| crystal | symmetry | system | method | remark | result | lab value |
|---|---|---|---|---|---|---|
| PtSi | Pmma, orthorhombic | - | PBE | - | cell volume per atom 14.7 Å^3/atom | PtSi (Pnma): volume 14.79 Å³/atom (diffraction) |
| NiO7S2 | P21, monoclinic | - | PBE | - | E_form -1.11 eV per atom | - |
| platinum(II) sulfide (PtS) | P42/mmc, tetragonal | +3% [001] uniaxial strain | r2SCAN | - | cell volume per atom 18.7 Å^3/atom | unstrained PtS (P42/mmc): volume 18.36 Å³/atom (diffraction) |
| AlB2-type yttrium diboride | P6/mmm, hexagonal | (10-10) biaxial strain, ε_∥ = +1.5%, ε_⊥ = 0 | PBEsol | - | intrinsic resistivity at 300 K 14.0 uOhm cm | unstrained YB2 (P6/mmm): resistivity 39 μΩ cm (298 K) |
| Ba2Cu2Hg | R-3m, rhombohedral | - | r2SCAN | - | mass density 6.42 g/cc; energy above the lowest-energy combination of other phases 86 meV/atom; cohesive energy of the solid 2.64 eV per atom; density of states at the Fermi energy 0.87 per eV per atom | - |
| GeO6Si2 | C2, monoclinic | - | r2SCAN | - | high-frequency dielectric constant 2.54; min. optical phonon freq. (Γ point) 127 cm-1; maximum phonon frequency ω_max at Γ (with NAC) 1197 cm-1 | - |
| CsCl-type CaPd | Pm-3m, cubic | - | PBE | - | single-crystal elastic constant C44 26.42 GPa; Drude ħω_p (rms average over x, y and z) 4.679 eV; direction-averaged ρλ 16.83 10⁻¹⁶ Ω m²; Hill-averaged Poisson ratio 0.333; isotropic aggregate V_P 3.894 km s⁻¹; v_t (polycrystal) 1.949 km s⁻¹ | - |
| Al4PrTh | P6/mmm, hexagonal | - | r2SCAN | - | mass density 5.57 g/cc; energy above the lowest-energy combination of other phases 14 meV/atom; density of states at the Fermi energy 0.42 per eV per atom | - |
| HfO6SnSr2 | R-3, rhombohedral | - | r2SCAN | - | high-frequency dielectric constant ε_∞ (r2SCAN) 3.93 | - |
| AgBaCu | P-6m2, hexagonal | - | PBEsol | - | logarithmic average phonon frequency ω_log 8.8 meV; electron–phonon coupling constant times mean square phonon energy 24 meV² | - |
| Mn3CuZn4 | Im-3m | -1% biaxial strain in the (111) plane | PBE | doubtful | mean in-plane stress σ_∥ (positive = tensile) -2.707 GPa | - |
| AlB2-type scandium diboride | P6/mmm, hexagonal | +0.8% (10-10) biaxial strain | optB88-vdW | - | DOS within ~0.2 eV of E_F 0.308 states/eV per atom; avg. Fermi velocity v_F 5.820 10⁵ m/s | - |